Simulation summary

Q: What does DFT (r2SCAN) give for Ca<sub>2</sub>MgZn<sub>4</sub>Ge<sub>3</sub> (space group P-4m2)?
A: The volume per atom is 19.3 Å3/atom.

Task: estimate the HSEsol result for HgF<sub>2</sub> (space group Fm-3m).
Answer: volume per atom 13.8 Å3/atom
When it is measured, the volume is 14.17 Å³/atom (diffraction).

Q: What does rev-vdW-DF2 give for Hf<sub>4</sub>ZrTiS<sub>2</sub>Se<sub>10</sub> (space group P1) ((001) biaxial strain, ε = +2%)?
A: The volume per atom is 24.7 Å3/atom.

Task: estimate the SOGGA result for Al3P2Sb (space group I-4m2) (-1% biaxial strain in the (001) plane).
Answer: volume per atom 22.7 Å3/atom